compound & space group & system & theory & remark & formation energy [eV/atom] & experimental value \\
\hline
Nb2CrRu & Fm-3m, #225 & - & PBEsol & - & -0.15 & - \\
HgBeSi2N4 & I-4, #82 & - & r²SCAN & - & -0.68 & - \\
Hf4Co & Ibam, #72 & - & r²SCAN & - & -0.08 & - \\
Li8Ti12B32Cl & R-3m, #166 & - & r²SCAN & - & -0.90 & - \\
CoNSe & C2/m, #12 & - & r²SCAN+rVV10 & - & -0.12 & - \\
BiInS3 & Cmc2_1, #36 & - & PET-OMat-S+D3(BJ) (machine-learned potential) & - & -0.54 & - \\
Hf2S3 & C2/m & - & r²SCAN & - & -1.76 & - \\
CaSrO (Ca content 89.2%) & Fm-3m, #225 & chemically disordered alloy & r²SCAN & - & -3.18 & - \\
NiAu2AlO6 & C2/c, #15 & - & r²SCAN+U & - & -1.08 & - \\
Ce3Ga3Ge2O10S3 & P-62c, #190 & - & revPBE & - & -1.97 & - \\
C7H11NO8Sr & P-1 & - & r²SCAN+rVV10 & - & -0.94 & - \\
Fe5GeO8 & F-43m & - & r²SCAN & - & -1.60 & - \\
Zn2HfO4 & Pc, #7 & - & r²SCAN & - & -2.53 & - \\
(Ba0.9Ca0.1)2CuO3 & Immm, #71 & chemically disordered alloy & r²SCAN & - & -2.19 & - \\
HfZr5N6 & P-6m2, #187 & - & r²SCAN & - & -1.90 & - \\
PbMg3SeTe3 & Pmm2, #25 & - & PET-OMat-S+D3(BJ) (machine-learned potential) & - & -0.69 & - \\
KZn4(BO3)3 & P2/c, #13 & - & HSE06+D3 & - & -2.06 & - \\
Al4GaP3As2 & Cm, #8 & - & HSE06 & - & -0.65 & - \\
BaZnSnF6 & P3, #143 & - & r²SCAN & - & -3.04 & - \\
Ba2AlGeP & P2_1/m, #11 & - & LAK & doubtful: it includes the strain energy of another functional's geometry & -0.79 & - \\
Bi3GeS6 & Cmc2_1, #36 & - & r²SCAN+rVV10 & - & -0.33 & - \\
Cs2MgFe(CN)6 & Fm-3m & - & r²SCAN & - & -0.41 & - \\
In4Te3 & Pnnm, #58 & - & PBE & - & -0.28 & formation enthalpy -235.5 kJ/mol, or -0.3487 eV/atom (powder, 298.15 K, bomb calorimetry of the reaction with Te to InTe) \\
Zr3Pt4Sb2As2 & I-42m & - & r²SCAN & - & -0.97 & - \\
trigonal Mg3As2 & - & - & r²SCAN & - & -0.76 & Mg3As2 (phase not stated): formation enthalpy -88.8 kcal/mol (298 K) \\
Mg4In5Sn2 & P2/m, #10 & - & r²SCAN & - & -0.09 & - \\
KCeNiS3 & Cmcm, #63 & - & r²SCAN & - & -1.56 & - \\
CuAu6Zn2 & P42/mnm & - & r²SCAN & - & -0.14 & - \\
MgCdO2 & I-42d, #122 & - & PBEsol & - & -1.82 & - \\
Nb3GaC2 & P6_3/mmc, #194 & - & rVV10 & - & -0.56 & - \\
Mg4HgO5 & I4/m, #87 & - & PBEsol & - & -2.17 & - \\
ZrSnS4 & Pmn2_1, #31 & - & r²SCAN+rVV10 & - & -1.10 & - \\